First-principles data

We ran r2SCAN+SOC on N3Zr4 [R-3m] (with the lattice vectors of Ti4N3) and found that its calculated band-gap energy is 0.00 eV. We ran r2SCAN meta-GGA on the (10-10) facet of hexagonal Fe3Sn and found that its hydrogen adsorption energy calculated with the r²SCAN functional is -0.619 eV. We ran DFT (PBEsol) on MoO3 [P63] (+2.4% biaxial strain in the (10-10) plane) and found that its calculated band-gap energy is 2.10 eV. In the lab, unstrained MoO3 (orthorhombic, Pnma) shows a band gap of 3.03 eV (powder, UV-vis diffuse reflectance). When Ga4InP4Sb [Imm2] is calculated with DFT (PBEsol), the formation energy is -0.27 eV per atom. When Co6TeY12 [Im-3] is calculated with r2SCAN + SOC, the μ_orb of Y (spins ∥ a) is -0.003 μ_B and the μ_orb of Co (spins ∥ a) is 0.042 μ_B. We ran DD-r2SCANH with spin-orbit coupling on BiNa3Se3 [Pnma] and found that its calculated band-gap energy is 2.64 eV. We ran r2SCAN+rVV10 with HSE06 band edges on the tantalum hemicarbide (01-11)/cubic lanthanum oxide (110) contact (remark: this method failed a lab check: a barrier's change between two metals on one substrate) and found that its Schottky barrier Φ_n is 1.07 eV and its Schottky barrier Φ_p is 3.84 eV. When chalcopyrite zinc silicon arsenide is calculated with r2SCAN meta-GGA, the highest zone-center phonon frequency of the computed cell is 395.8 cm⁻¹. When Ga2PPd8 [P4/mmm] is calculated with r2SCAN meta-GGA, the compression modulus is 179 GPa. When a neutral Ba vacancy in BaCu2Sb2 [I4/mmm] (site 4e at 0 0 0.33, Ba-rich) is calculated with r2SCAN meta-GGA, the formation energy without structural relaxation is 3.88 eV and the change in net magnetic moment is 0.0 μ_B. When RhS2Te [C2/m] is calculated with N12, the aggregate shear-wave velocity V_S is 1.562 km s⁻¹ and the θ_D from elastic constants is 193.1 K. We ran r2SCAN meta-GGA on Be2K2Na4O5 [P42/mnm] (600 K) and found that its percentage ratio of third-order to harmonic forces under classical thermal sampling is 27, its percentage contribution of four-phonon processes to the scattering of heat-carrying phonons is 16 and its percentage of κ_lat carried by phonon coherences is 34. We ran r2SCAN+rVV10 on AuInTe2 [I-42m] (300 K) and found that its lattice thermal conductivity κ_L of an individual 100 nm crystallite along the a axis is 1.8 W/mK, its lattice contribution to the thermal conductivity along b within one grain of size 100 nm is 1.8 W/mK and its intragranular κ_lat along the c axis (grain size 100 nm) is 0.41 W/mK. When Ba3GeMgN4 [Pnna] is calculated with r2SCAN meta-GGA, the RMS atomic displacement (Ba, a axis, 298 K) is 0.095 Å, the r.m.s. amplitude of vibration of barium parallel to the b axis at 298 K is 0.106 Å, the rms displacement of Ba along c at 298 K is 0.098 Å, the RMS atomic displacement (Mg, a axis, 298 K) is 0.084 Å, the r.m.s. amplitude of vibration of magnesium parallel to the b axis at 298 K is 0.076 Å and the rms displacement of Mg along c at 298 K is 0.089 Å. We ran r2SCAN+rVV10 on KCa2AcSe4 [P2/m] and found that its m_e* along [101] is 0.32 m0, its electron effective mass along [010] is 0.34 m0 and its m_e* along [10−1] is 3.3 m0. When Cu_i migration in zinc-blende cadmium telluride [F-43m] (+1 charge state) is calculated with HSE06 hybrid DFT, the energy barrier for three-dimensional migration is 0.43 eV.